Simulation summary

Q: What does HSE06 give for Cr<sub>2</sub>Nb<sub>2</sub>Ti<sub>3</sub> (C2/m)?
A: The volume is 15.5 Å³ per atom.

Task: estimate the BEEF-vdW result for 1T-TaSe<sub>2</sub> (P-3m1).
Answer: volume 23.9 Å³ per atom
Experimentally, TaSe2 (P63/mmc) has a volume of 21.58 Å³/atom (diffraction).